Computed values

LaCu<sub>3</sub>Mn<sub>4</sub>O<sub>12</sub> (P1); r2SCAN meta-GGA; ρ: 5.67 g cm⁻³; signed distance to the hull of all other phases (positive above): 40 meV per atom; crystal binding energy relative to isolated atoms: 5.00 eV per atom
Na<sub>3</sub>BiCdO<sub>5</sub> (P-1), compare: mixture; LDA against the same mixture; LDA decomposition energy (compound minus competing-phase mixture): -2 meV per atom
3C-SiC (F-43m), uniaxial [110] strain of -1.6%; optB88-vdW; cell volume per atom: 10.4 A^3/atom; vs experiment: unstrained SiC (F-43m): volume 10.35 Å³/atom (diffraction)
Fe<sub>3</sub>Ge<sub>2</sub> (R-3m); DFT (PBE); cell volume per atom: 13.5 A^3/atom
wurtzite BP (P6<sub>3</sub>mc); DFT (PBEsol); formation enthalpy: -0.43 eV per atom; vs experiment: BP (F-43m): formation enthalpy -115 kJ/mol (from β-rhombohedral boron and white phosphorus, at 298 K, by fluorine combustion calorimetry)
ZnPTe<sub>3</sub> (C2/m), atomically thin sheet, 2 monolayers; PET-OMat-S+D3(BJ) (machine-learned potential); energy of cleavage: 0.34 J/m^2
tetragonal PdO (P4<sub>2</sub>/mmc), 10 GPa; DFT (PBEsol); calculated band gap: 0.00 eV; vs experiment: PdO (P42/mmc) at ambient pressure: optical gap 0.6 eV (298 K, diffuse reflectance)
Ni<sub>3</sub>Ir<sub>5</sub>Al<sub>3</sub>Si<sub>5</sub> (P1); r2SCAN meta-GGA; ρ: 11.00 g cm⁻³; crystal binding energy relative to isolated atoms: 5.93 eV per atom; total density of states (TDOS) at E<sub>F</sub>: 0.07 per eV per atom
MgRh<sub>2</sub>Si<sub>2</sub> (I4/mmm); r2SCAN meta-GGA; calculated band gap: 0.00 eV
YScS<sub>2</sub> (P6<sub>3</sub>/mmc); r2SCAN meta-GGA; calculated band gap: 0.00 eV
theta-CuGa<sub>2</sub> (P4/mmm); PBEsol with the coupling to phonons; electronic heat capacity coefficient γ<sub>el</sub>: 2.41 mJ/(mol K²)
Ca<sub>2</sub>PI (R-3m), biaxial ε<sub>∥</sub> = -1.6%, (11-20) plane; mBJ; hole effective mass (harmonic mean over directions): 0.894 m0
InSiS<sub>3</sub> (C2/m); HSE06+D3; calculated band gap: 2.42 eV
PbSiO4 (I41md); r2SCAN meta-GGA; cell volume per atom: 10.9 A^3/atom
W<sub>3</sub>Ag (Pm-3m); WC; formation enthalpy: 0.51 eV per atom
K2CrO4 (Cmcm); r2SCAN meta-GGA; calculated E<sub>g</sub>^dir: 3.436 eV
L10 NiCu; DFT (PBEsol); frequency of the lowest Γ-point optical mode (negative values denote imaginary frequencies): 201.3 cm^-1; e-ph resistivity at room temperature (I ∥ ab): 3.970 μΩ-cm; phonon resistivity ρ<sub>ph</sub> parallel to c at room temperature: 4.275 μΩ-cm; electron-phonon coupling constant λ: 0.124; electron mean free path λ (300 K): 18.97 nm
Pa2Mo2O11 (Cmm2); r2SCAN meta-GGA; ρ: 4.71 g cm⁻³; crystal binding energy relative to isolated atoms: 6.54 eV per atom
K2MgSiS4 (C2); HSEsol; calculated band gap: 4.24 eV
Cr3Si-type V<sub>3</sub>Pt; LAK (remark: doubtful: it includes the strain energy of another functional's geometry); formation enthalpy: -0.48 eV per atom
hexagonal TaB<sub>2</sub>, biaxial ε<sub>∥</sub> = -2%, (11-20) plane; r2SCAN meta-GGA; cell volume per atom: 8.9 A^3/atom; vs experiment: unstrained TaB2 (P6/mmm): volume 8.81 Å³/atom (diffraction)
Sr<sub>2</sub>BeMoN<sub>4</sub> (I-4), gap: HSE06, wavelength: 589, thickness: 500; PBE with independent particles and HSE06's gap; electronic contribution to the relative permittivity at the independent-particle level: 6.40
Ru: the Ru(0001) surface with 3 N and 2 H added, structure 6d79e8; PBEsol; E − E<sub>start</sub>: 0.31 eV
Rb<sub>3</sub>InP<sub>2</sub> (Ibam); HSE06 hybrid DFT; calculated band gap: 1.27 eV
RbO<sub>2</sub> (I4/mmm); PBE+D3; elastic tensor component C<sub>13</sub>: 4.00 GPa; elastic tensor component C<sub>33</sub>: 51.22 GPa; elastic tensor component C<sub>44</sub>: 2.52 GPa; Hill-averaged Poisson ratio: 0.327
ThCoBN (P4/nmm); linear response in PBEsol; λ: 0.32
ScH<sub>2</sub>(BH<sub>4</sub>) (Ibam); r2SCAN+D4; cell volume per atom: 7.1 A^3/atom
Ca<sub>4</sub>Rh<sub>3</sub>CuH<sub>12</sub> (Im-3m); r2SCAN meta-GGA; magnetization M: 0.00 Bohr magnetons per atom
Cu (Fm-3m); EAM (force field); cell volume per atom: 11.8 A^3/atom; vs experiment: volume 11.58 Å³/atom (diffraction)
Ca7Mg5Te4O24 (R3); r2SCAN meta-GGA; cell volume per atom: 11.6 A^3/atom
CuIn2Se3Br (P1); r2SCAN with spin-orbit coupling; r2SCAN Rashba coefficient α<sub>R</sub> at the valence band maximum: 0.32 eV Å; r2SCAN VBM valley splitting: 0.000 meV
ScHfOs2 (Fm-3m); r2SCAN meta-GGA; ρ: 15.02 g cm⁻³; crystal binding energy relative to isolated atoms: 7.27 eV per atom; total density of states (TDOS) at E<sub>F</sub>: 0.58 per eV per atom